DFT results

Li3Ga2 (R-3m, no. 166)
functional: DFT-PBEsol
S(298.15 K): 134.85 J/(mol K)

LuPdSn (P-62m, no. 189), element: Sn
functional: r2SCAN, harmonic
first phonon band gap edge ratio from r2SCAN (upper/lower, 1 when there is no gap): 1.05
zero-point energy (r2SCAN): 20.8 meV/atom
DFT (r2SCAN) vibrational entropy at T = 298 K: 127.2 J/(mol K)
centroid of the Sn-projected phonon DOS calculated with r2SCAN: 128 1/cm
r²SCAN average force constant of tin: 125 N/m
RMS displacement of Sn along one axis at 0 K (r2SCAN): 0.0358 Å

Nd2Ti2O5Se2 (I4/mmm, no. 139)
functional: a learned potential, harmonic, on a structure that the potential relaxed and DFT didn't
first phononic band gap edge ratio from a machine-learned interatomic potential (upper/lower, 1 when there is no gap): 1.04
EZP (ML potential): 53.2 meV/atom
vibrational entropy at 298 K from a machine-learning potential: 263 J/(mol K)

zircon-type lutetium orthovanadate (LuVO4) (I4_1/amd, no. 141)
functional: DFT-PBEsol
average linear thermal expansion coefficient at room temperature: 3.859 10⁻⁶/K
Grüneisen parameter at room temperature: 0.693
isobaric heat capacity at room temperature: 112.20 J/(mol K)
S(298.15 K): 122.40 J/(mol K)
observed: linear thermal expansion coefficient = 6.34 10⁻⁶/K (zircon, 298 to 1273 K, average over axes, high-temperature XRD)

ordered Cd0.5Zn0.5Te (P-4m2, no. 115)
functional: PET-OMAD-S (machine-learned potential)
wavenumber of the lowest-lying optical phonon at the Brillouin zone centre (negative if imaginary): 44.51 1/cm
average linear thermal expansion coefficient at room temperature: 6.900 10⁻⁶/K
Grüneisen parameter at room temperature: 0.682
isobaric heat capacity at room temperature: 48.62 J/(mol K)
S(298.15 K): 88.30 J/(mol K)

aluminum nitride (AlN)
functional: r2SCAN, harmonic
first phonon band gap edge ratio from r2SCAN (upper/lower, 1 when there is no gap): 1.07
zero-point energy (r2SCAN): 98.9 meV/atom
DFT (r2SCAN) vibrational entropy at T = 298 K: 19.8 J/(mol K)
observed: standard entropy = 20.2 J/(mol K) (298.15 K, evaluated compilation)

geikielite (magnesium metatitanate) (MgTiO3) (R-3, no. 148), at 2.5 GPa
functional: PET-OMAD-S (machine-learned potential)
wavenumber of the lowest-lying optical phonon at the Brillouin zone centre (negative if imaginary): 218.1 1/cm
average linear thermal expansion coefficient at room temperature: 8.098 10⁻⁶/K
Grüneisen parameter at room temperature: 1.419
isobaric heat capacity at room temperature: 92.60 J/(mol K)
S(298.15 K): 74.55 J/(mol K)
observed: MgTiO3 (R-3) at ambient pressure: linear thermal expansion coefficient = 9.2 10⁻⁶/K (313 to 673 K, commercial dielectric ceramic grade), heat capacity = 91.88 J/(mol K) (298 K), standard entropy = 74.52 J/(mol K) (298 K)

Mg2ZrNi9B6 (C222, no. 21)
functional: a learned potential, quasi-harmonic to first order, at constant pressure, on a structure that the potential relaxed and DFT didn't
heat capacity at constant pressure at 300 K by a learned potential: 369 J/(mol K)

TiWN2 (P-6m2, no. 187)
functional: DFT-PBEsol
wavenumber of the lowest-lying optical phonon at the Brillouin zone centre (negative if imaginary): 227.3 1/cm
average linear thermal expansion coefficient at room temperature: 4.392 10⁻⁶/K
α⊥c(300 K): 4.698 10⁻⁶/K
αc at room temperature: 3.781 10⁻⁶/K
Grüneisen parameter at room temperature: 1.473
isobaric heat capacity at room temperature: 72.16 J/(mol K)

LiNi2CrO4 (I4/mmm, no. 139)
functional: a learned potential, quasi-harmonic to first order, at constant pressure, on a structure that the potential relaxed and DFT didn't
heat capacity at constant pressure at 300 K by a learned potential: 155.2 J/(mol K)

Pd2ZrIn (Fm-3m, no. 225)
functional: r2SCAN, harmonic
first phonon band gap edge ratio from r2SCAN (upper/lower, 1 when there is no gap): 1
zero-point energy (r2SCAN): 21.0 meV/atom
DFT (r2SCAN) vibrational entropy at T = 298 K: 172.4 J/(mol K)

thortveitite-type yttrium pyrosilicate (Y2Si2O7), element: Y
functional: a learned potential, harmonic, at constant volume, on a structure that the potential relaxed and DFT didn't
harmonic phonon heat capacity at 298 K calculated with a machine-learned potential: 185 J/(mol K)

ordered Cs0.5Li0.5Br (P4/nmm, no. 129)
functional: PBEsol, quasi-harmonic to first order, at constant pressure, with the electrons' part, if any
molar heat capacity Cp at room temperature using the PBEsol functional: 52.0 J/(mol K)

NaAg2SbCl6 (R-3), temperature: 300
functional: PET-OMAD, anharmonic (SCPH), at 300 K (on a structure that the potential relaxed and DFT didn't)
MLIP-based SCPH volume V at room temperature: 26.58 Å³ per atom
vibrational entropy at 300 K by SCPH in a learned potential: 444 J/(mol K)

NiAs-type barium monoxide (BaO) (P6_3/mmc, no. 194)
functional: PBEsol, harmonic
upper bound over lower bound of the lowest phononic bandgap from DFT-PBEsol (taken as 1 without a gap): 1
PBEsol zero-point energy: 32.3 meV/atom
vibrational entropy at 298 K (PBEsol): 68.2 J/(mol K)
observed: BaO (cubic, Fm-3m): standard entropy = 72.1 J/(mol K) (298 K)

K2HgSnTe4 (I-42m, no. 121)
functional: PET-OMAD, quasi-harmonic to first order, at constant pressure (on a structure that the potential relaxed and DFT didn't)
heat capacity at constant pressure at 300 K by a learned potential: 204.8 J/(mol K)